Within r²SCAN, Pm2O2(CO3) (space group Cmcm, #63) is found to have a formation enthalpy of -3.00 eV per atom.
YNi4Si6 (space group I-42m, #121) was studied in r²SCAN, where its formation enthalpy equals -0.43 eV per atom.
In2Sn3Br8 (space group C2/m) was studied in r2SCAN+rVV10, where its formation enthalpy equals -0.74 eV per atom.
Ca2Rh5AlB2 (space group P4/mbm, #127) was studied in r²SCAN, where its formation enthalpy equals -0.72 eV per atom.
Sc5Hf3C8 (space group R-3m, #166) was studied in SevenNet-l3i5 (machine-learned potential), where its formation enthalpy equals -0.57 eV per atom.
Within r²SCAN, BaMgCoN2 (space group C2/m, #12) is found to have a formation enthalpy of -0.50 eV per atom.
Tl3MnO4 (space group P63, #173) was studied in r2SCAN+U, where its formation enthalpy equals -1.14 eV per atom.
Within r²SCAN, ZrIr (space group Cmcm, #63) is found to have a formation enthalpy of -0.88 eV per atom.
Within SevenNet-l3i5 (machine-learned potential), Zr2CrWN4 (space group C2/m) is found to have a formation enthalpy of -0.85 eV per atom.
EuCdSn (space group P63mc, #186) was studied in r²SCAN, where its formation enthalpy equals -0.65 eV per atom.
Within r2SCAN+SOC, CaAuZn2Pb (space group I4mm, #107) is found to have a formation enthalpy of -0.39 eV per atom.
Experiment gives SrMoO4 (I41/a) a formation enthalpy of -1548 kJ/mol, or -2.674 eV/atom (powder, 298.15 K, solution calorimetry). scheelite-type strontium molybdate (space group I41/a, #88) was studied in PBEsol, where its formation enthalpy equals -2.61 eV per atom.
ZrWSn2Se3S5 (space group P1) was studied in HSE06, where its formation enthalpy equals -0.65 eV per atom.
Sr3Cu4Sb4 (space group Immm) was studied in r²SCAN, where its formation enthalpy equals -0.62 eV per atom.
Within r²SCAN, Ni2CuAl4 (space group R-3m) is found to have a formation enthalpy of -0.49 eV per atom.
Within rev-vdW-DF2, Mo2VSe6 (space group C2/m, #12) is found to have a formation enthalpy of -0.59 eV per atom.